{"compound": "Ni5Cd", "space_group": "P4/mmm", "method": "DFT (r2SCAN)", "mass density [g/cm^3]": 9.415, "⟨d_NN⟩ [Å]": 2.464, "unit cell dimension a [Å]": 2.628, "cell length c [Å]": 10.37, "Ni-site bond length averaged over the 12 nearest neighbours [Å]": 2.543}
{"compound": "Sr2ZnP2", "space_group": "Cmc21", "system": "Al on Zn's site, in the growth that favours it most", "method": "r2SCAN+rVV10 with HSE06 band edges", "formation energy in the +1 charge state with the Fermi level at the valence band maximum [eV]": -0.43, "formation energy in the 0 charge state with the Fermi level at the valence band maximum [eV]": 1.09, "formation energy in the -1 charge state with the Fermi level at the valence band maximum [eV]": 2.98}
{"compound": "NaTi4O8", "space_group": "P-1", "method": "hybrid DFT (HSE06)", "largest magnitude of the magnetisation integrated over one Ti-centred atomic sphere [Bohr magnetons]": 0.59}
{"compound": "W3VCN", "space_group": "Imm2", "system": "(010)-plane biaxial strain: +3%, cell clamped out of plane", "method": "DFT (r2SCAN)", "D(E) averaged from about 0.2 eV below to about 0.2 eV above E_F [states/eV per atom]": 0.407, "elastic strain energy [meV per atom]": 48.75, "average in-plane stress (tensile positive) [GPa]": 20.48}
{"compound": "GaN", "system": "(Sc_Ga–H_i) defect complex", "method": "DFT (r2SCAN)", "metastable (0/−) CTL above the VBM [eV]": 1.10}
{"compound": "AuGeS", "space_group": "Amm2", "method": "DFT (r2SCAN)", "interband ε_2 at 3 eV": 9.1, "interband ε_2 at 5 eV": 7.6}
{"compound": "W2Co", "space_group": "I4/mcm", "method": "DFT (r2SCAN)", "interband ε_2 at 3 eV": 25, "interband ε_2 at 5 eV": 16}
{"compound": "GaVBr4", "space_group": "C2/m", "method": "r2SCAN+U+rVV10 shifted to the HSE06 gap", "calculated E_onset − E_g [eV]": 0.48, "direct optical absorption onset E_onset at 10 μm⁻¹ [eV]": 2.01, "α_dir(589 nm) [per μm]": 13, "photovoltaic efficiency limit of a 0.5 μm film from direct optical transitions [%]": 13.0}
{"compound": "cinnabar-type HgTe", "experiment": "HgTe (F-43m): band gap = 0 eV (a semimetal, at an unstated temperature)", "method": "hybrid DFT (HSE06)", "calculated band-gap energy [eV]": 1.34}
{"compound": "WFe3Si2", "space_group": "P4/mmm", "method": "DFT (r2SCAN)", "elastic modulus c11 [GPa]": 416, "elastic modulus c12 [GPa]": 76.9, "elastic modulus c13 [GPa]": 159, "elastic modulus c33 [GPa]": 424, "elastic modulus c44 [GPa]": 168, "elastic modulus c66 [GPa]": 130}
{"compound": "Chevrel-type CdMo6S8", "system": "(01-12) surface plane, S termination above S and Mo", "method": "DFT (r2SCAN)", "workfunction [eV]": 5.36}
{"compound": "Ba2Rh2Ge", "space_group": "C2/c", "method": "DFT (r2SCAN)", "avg. Bader charge (Ba) [e]": 1.12, "avg. Bader charge (Rh) [e]": -0.99, "avg. Bader charge (Ge) [e]": -0.26}
{"compound": "Fm-3m BaF2(110) on I-42d CuInS2(110)", "method": "r2SCAN+rVV10", "work of separation per unit area [J m⁻²]": 0.550, "smallest cross-interface atomic separation [Å]": 2.09, "potential step due to the interface dipole [eV]": -2.05}
{"compound": "FeAmI6", "space_group": "C2/m", "method": "r2SCAN+U+rVV10", "V_zz at the Fe nucleus [×10²¹ V/m²]": -15.9, "asymmetry parameter of the electric field gradient at Fe": 0.12}
{"compound": "Rb2S5", "space_group": "P212121", "method": "r2SCAN+rVV10 shifted to the HSE06 gap", "direct optical absorption onset E_onset at 1 μm⁻¹ [eV]": 2.81, "calculated E_onset − E_g [eV]": 0.09, "direct optical absorption onset E_onset at 10 μm⁻¹ [eV]": 3.13, "α_dir(589 nm) [per μm]": 0.00, "photovoltaic efficiency limit of a 0.5 μm film from direct optical transitions [%]": 6.6}
{"compound": "Ag2HgGeS4", "space_group": "I-42m", "system": "(101) surface", "method": "DFT (r2SCAN)", "surface energy γ [J m⁻²]": 0.32}